{"compound": "ZnIn2", "space_group": "I4/mcm", "system": "Cd substituting for Zn, 12.5% Cd", "method": "GGA-PBEsol", "remark": "doubtful: the k-mesh, or the interpolation on it, may be too coarse", "average DOS within approximately ±0.4 eV of the Fermi level [states/eV per atom]": 0.362}
{"compound": "ZrInN2", "space_group": "P4/nmm", "system": "2/2 superlattice", "method": "r2SCAN meta-GGA", "average DOS within approximately ±0.4 eV of the Fermi level [states/eV per atom]": 0.171}
{"compound": "bcc Nb", "method": "GGA-PBEsol", "average DOS within approximately ±0.4 eV of the Fermi level [states/eV per atom]": 1.350, "polarization-averaged intraband plasma energy [eV]": 9.406, "directionally averaged resistivity–mean free path product [10⁻¹⁶ Ω m²]": 3.842, "lab value": "plasma energy 7.21 eV (from infrared Drude fit, optical), product of resistivity and mean free path 3.72 10⁻¹⁶ Ω m² (the material constant of Mayadas et al.)"}
{"compound": "MoRu3", "space_group": "P63/mmc", "system": "neutral vacant molybdenum site, 24-site supercell", "method": "r2SCAN+D3(BJ)-ATM", "average DOS within approximately ±0.4 eV of the Fermi level [states/eV per atom]": 0.973}